NiPt (space group C2/m); r2SCAN meta-GGA; E_hull: 35 meV atom⁻¹; cohesive energy per atom: 5.26 eV per atom; DOS(EF): 0.97 per eV per atom; bare Sommerfeld coefficient: 4.58 mJ/(mol K²); ρ: 16.04 g cm⁻³; spin-orbit-corrected formation energy per atom: -0.089 eV per atom; vs observed: NiPt (P4/mmm): formation enthalpy -19 kJ/mol, or -0.096 eV/atom (298 K, calorimetry); Pt0.5Ni0.5 (alloy, disordered fcc, Fm-3m): Sommerfeld coefficient 12.81 mJ/(mol K²) (polycrystal, disordered, low-temperature specific heat)
orthorhombic Y₃Cu₉Al₂ (space group Immm); r2SCAN meta-GGA; E_hull: 42 meV atom⁻¹; cohesive energy per atom: 4.18 eV per atom; DOS(EF): 0.47 per eV per atom; bare Sommerfeld coefficient: 15.5 mJ/(mol K²); ρ: 6.64 g cm⁻³
monoclinic CaNi₃Si₂ (space group C2/m); r2SCAN meta-GGA; E_hull: 58 meV atom⁻¹; cohesive energy per atom: 4.79 eV per atom; DOS(EF): 0.59 per eV per atom; bare Sommerfeld coefficient: 8.40 mJ/(mol K²); ρ: 5.17 g cm⁻³
orthorhombic La₃CoO₆ (space group Cmc2₁); r²SCAN+U; heat capacity at constant volume (50 K): 41 J/(mol K); heat capacity at constant volume (100 K): 103 J/(mol K); heat capacity at constant volume (200 K): 177 J/(mol K); heat capacity at constant volume (298 K): 209 J/(mol K); heat capacity at constant volume (600 K): 238 J/(mol K); heat capacity at constant volume (1000 K): 245 J/(mol K)
monoclinic Y₅Nb₂O₁₂ (space group C2/m), +1% biaxial strain in the (001) plane; PBEsol+DMFT; electronic specific-heat coefficient γ: 4.58 mJ/(mol K²)
ScMgZr (space group P4/nmm); r2SCAN meta-GGA; E_hull: 19 meV atom⁻¹; cohesive energy per atom: 3.83 eV per atom; DOS(EF): 0.70 per eV per atom; bare Sommerfeld coefficient: 4.95 mJ/(mol K²); ρ: 3.79 g cm⁻³
tetragonal MgV₄Ir₅ (space group P4/mmm); r2SCAN meta-GGA; E_hull: 40 meV atom⁻¹; cohesive energy per atom: 6.14 eV per atom; DOS(EF): 0.68 per eV per atom; bare Sommerfeld coefficient: 15.9 mJ/(mol K²); ρ: 14.06 g cm⁻³; spin-orbit-corrected formation energy per atom: -0.537 eV per atom
orthorhombic Ba₃SrS₄ (space group Cmmm); r²SCAN+rVV10; vibrational entropy S_vib at T = 50 K: 38.4 J/(mol K); vibrational entropy S_vib at T = 100 K: 113.6 J/(mol K); vibrational entropy S_vib at T = 200 K: 228.0 J/(mol K); vibrational entropy S_vib at T = 298 K: 302.4 J/(mol K); vibrational entropy S_vib at T = 600 K: 439.2 J/(mol K); vibrational entropy S_vib at T = 1000 K: 540.0 J/(mol K)
tetragonal VPd₅Au₄ (space group P4/mmm); r2SCAN meta-GGA; E_hull: 30 meV atom⁻¹; cohesive energy per atom: 4.04 eV per atom; DOS(EF): 0.62 per eV per atom; bare Sommerfeld coefficient: 14.6 mJ/(mol K²); ρ: 14.39 g cm⁻³; spin-orbit-corrected formation energy per atom: -0.159 eV per atom
orthorhombic Ba₂Mn₂O₅ (space group Imma); r²SCAN+U; heat capacity at constant volume (50 K): 41.4 J/(mol K); heat capacity at constant volume (100 K): 101.7 J/(mol K); heat capacity at constant volume (200 K): 168.3 J/(mol K); heat capacity at constant volume (298 K): 194.4 J/(mol K); heat capacity at constant volume (600 K): 216.0 J/(mol K); heat capacity at constant volume (1000 K): 221.4 J/(mol K)
tetragonal CuNb₂Sb₃ (space group P4̄m2), +1.5% uniaxial strain along [001], other dimensions held; PBEsol+DMFT; electronic specific-heat coefficient γ: 10.950 mJ/(mol K²)
tetragonal MoNiPt₆ (space group P4/mmm); r2SCAN meta-GGA; E_hull: 13 meV atom⁻¹; cohesive energy per atom: 5.75 eV per atom; DOS(EF): 0.90 per eV per atom; bare Sommerfeld coefficient: 16.88 mJ/(mol K²); ρ: 18.61 g cm⁻³; spin-orbit-corrected formation energy per atom: -0.194 eV per atom
orthorhombic MnFe₅Rh₆ (space group Cmmm); r2SCAN meta-GGA; E_hull: 0.0 meV atom⁻¹; cohesive energy per atom: 5.22 eV per atom; DOS(EF): 0.56 per eV per atom; bare Sommerfeld coefficient: 16.0 mJ/(mol K²); ρ: 9.71 g cm⁻³
monoclinic BaSrRhO₃ (space group C2/m); r2SCAN meta-GGA; vibrational entropy S_vib at T = 50 K: 13.2 J/(mol K); vibrational entropy S_vib at T = 100 K: 48.6 J/(mol K); vibrational entropy S_vib at T = 200 K: 113.4 J/(mol K); vibrational entropy S_vib at T = 298 K: 162.0 J/(mol K); vibrational entropy S_vib at T = 600 K: 259.2 J/(mol K); vibrational entropy S_vib at T = 1000 K: 333.6 J/(mol K)
tetragonal Hf₅ScMn₂Ru₄ (space group I4/mmm); PBEsol+DMFT; electronic specific-heat coefficient γ: 40.20 mJ/(mol K²)
monoclinic ZnNi₂O₃(O₂) (space group C2/m); r²SCAN+U; E_hull: 217 meV atom⁻¹; DOS(EF): 0.14 per eV per atom; bare Sommerfeld coefficient: 2.64 mJ/(mol K²); ρ: 4.22 g cm⁻³
tetragonal Rh₂CrSb (space group I4/mmm); r2SCAN meta-GGA; E_hull: 0.0 meV atom⁻¹; cohesive energy per atom: 4.59 eV per atom; DOS(EF): 0.56 per eV per atom; bare Sommerfeld coefficient: 5.24 mJ/(mol K²); ρ: 10.34 g cm⁻³; spin-orbit-corrected formation energy per atom: -0.356 eV per atom
tetragonal Nb₂Si (space group I4/mcm); PBEsol+DMFT; electronic specific-heat coefficient γ: 4.899 mJ/(mol K²)
tetragonal MgZrIr₄Zn₂ (space group P4/mmm); r2SCAN meta-GGA; E_hull: 65 meV atom⁻¹; cohesive energy per atom: 5.37 eV per atom; DOS(EF): 0.32 per eV per atom; bare Sommerfeld coefficient: 6.00 mJ/(mol K²); ρ: 14.2 g cm⁻³; spin-orbit-corrected formation energy per atom: -0.494 eV per atom
W2Te3Se (space group Pm); r²SCAN+rVV10; E_hull: 17 meV atom⁻¹; cohesive energy per atom: 4.72 eV per atom; DOS(EF): 0.17 per eV per atom; bare Sommerfeld coefficient: 2.40 mJ/(mol K²); ρ: 9.00 g cm⁻³; spin-orbit-corrected formation energy per atom: -0.204 eV per atom
A15 Nb₃Te; r2SCAN meta-GGA; vibrational entropy S_vib at T = 50 K: 8.4 J/(mol K); vibrational entropy S_vib at T = 100 K: 38.0 J/(mol K); vibrational entropy S_vib at T = 200 K: 91.2 J/(mol K); vibrational entropy S_vib at T = 298 K: 127.6 J/(mol K); vibrational entropy S_vib at T = 600 K: 195.2 J/(mol K); vibrational entropy S_vib at T = 1000 K: 246.0 J/(mol K)
CdZnSn2Sb4 (space group I-4); r²SCAN+rVV10; heat capacity at constant volume (50 K): 89.6 J/(mol K); heat capacity at constant volume (100 K): 151.2 J/(mol K); heat capacity at constant volume (200 K): 184.8 J/(mol K); heat capacity at constant volume (298 K): 192.8 J/(mol K); heat capacity at constant volume (600 K): 197.6 J/(mol K); heat capacity at constant volume (1000 K): 199.2 J/(mol K)
K6MgO4 (space group P63mc); r2SCAN meta-GGA; vibrational entropy S_vib at T = 50 K: 29 J/(mol K); vibrational entropy S_vib at T = 100 K: 101 J/(mol K); vibrational entropy S_vib at T = 200 K: 232 J/(mol K); vibrational entropy S_vib at T = 298 K: 326 J/(mol K); vibrational entropy S_vib at T = 600 K: 507 J/(mol K); vibrational entropy S_vib at T = 1000 K: 645 J/(mol K)
monoclinic Ca₃Gd₂Sb₃O₁₄ (space group C2/m); r2SCAN meta-GGA; E_hull: 41 meV atom⁻¹; cohesive energy per atom: 5.39 eV per atom; DOS(EF): 0.32 per eV per atom; bare Sommerfeld coefficient: 16.7 mJ/(mol K²); ρ: 5.87 g cm⁻³; spin-orbit-corrected formation energy per atom: -2.584 eV per atom
cubic La₃Se₄ (space group I4̄3d); r²SCAN, harmonic; r2SCAN first phonon gap ω_top/ω_bottom (no gap = 1): 1.08; DFT-r2SCAN zero point energy: 20.4 meV atom⁻¹; lattice vibrational entropy (r2SCAN, T = 298 K): 300.3 J/(mol K)
tetragonal Y₂Cu₃Zn₅ (space group P4̄m2); r2SCAN meta-GGA; E_hull: 80 meV atom⁻¹; cohesive energy per atom: 3.00 eV per atom; DOS(EF): 0.52 per eV per atom; bare Sommerfeld coefficient: 12.2 mJ/(mol K²); ρ: 6.84 g cm⁻³
tetragonal La₂Cu₃ZnGe₄ (space group P4̄m2); r2SCAN meta-GGA; E_hull: 5 meV atom⁻¹; cohesive energy per atom: 4.23 eV per atom; DOS(EF): 0.28 per eV per atom; bare Sommerfeld coefficient: 6.5 mJ/(mol K²); ρ: 7.44 g cm⁻³
a-AlO₀.₇₀₄N₀.₅₃₁; r²SCAN+rVV10 (remark: a learned potential made the glass); S_vib(300 K): 1.47 k_B per atom; zero-point energy (ZPE): 93.2 meV atom⁻¹
cubic Sr₃Pd₂₀Ge₆ (space group Fm3̄m); r2SCAN meta-GGA; E_hull: 0.0 meV atom⁻¹; cohesive energy per atom: 4.39 eV per atom; DOS(EF): 0.36 per eV per atom; bare Sommerfeld coefficient: 24.4 mJ/(mol K²); ρ: 9.51 g cm⁻³
trigonal BaBiAsO₆ (space group P312); r2SCAN meta-GGA; vibrational entropy S_vib at T = 50 K: 21.6 J/(mol K); vibrational entropy S_vib at T = 100 K: 60.3 J/(mol K); vibrational entropy S_vib at T = 200 K: 132.3 J/(mol K); vibrational entropy S_vib at T = 298 K: 193.5 J/(mol K); vibrational entropy S_vib at T = 600 K: 327.6 J/(mol K); vibrational entropy S_vib at T = 1000 K: 437.4 J/(mol K)
HfCrN (space group P4/nmm), -1% uniaxial strain along [001]; PBEsol+DMFT; electronic specific-heat coefficient γ: 5.676 mJ/(mol K²)
Mn3Te2Se2 (space group C2/m); r2SCAN meta-GGA; E_hull: 68 meV atom⁻¹; cohesive energy per atom: 3.40 eV per atom; DOS(EF): 0.43 per eV per atom; bare Sommerfeld coefficient: 7.07 mJ/(mol K²); ρ: 5.88 g cm⁻³; spin-orbit-corrected formation energy per atom: -0.642 eV per atom